Calculated properties

formula  space group  lab value  functional  maximum local spin magnetic moment μ$_{spin}$ within a sphere [μB]
Ba2ScRuO6  Fm-3m  ordered moment = 2.04 μB (for Ru, 3 K, neutron powder diffraction)  r2SCAN meta-GGA  1.53